First-principles data

Within DFT-r2SCAN, SnCu4S5 (I-4, #82) is found to have a volume of 18.8 Å³ per atom.
Within DFT-r2SCAN, CaZnPb (P63/mmc) is found to have a volume of 26.1 Å³ per atom.
Sn2Li5Na (R3m, #160) was studied in DFT-r2SCAN, where its volume equals 19.5 Å³ per atom.
Within DFT-PBE, stangersite (SnGeS3) is found to have a volume of 28.3 Å³ per atom. Experiment gives it a volume of 24.47 Å³/atom (diffraction).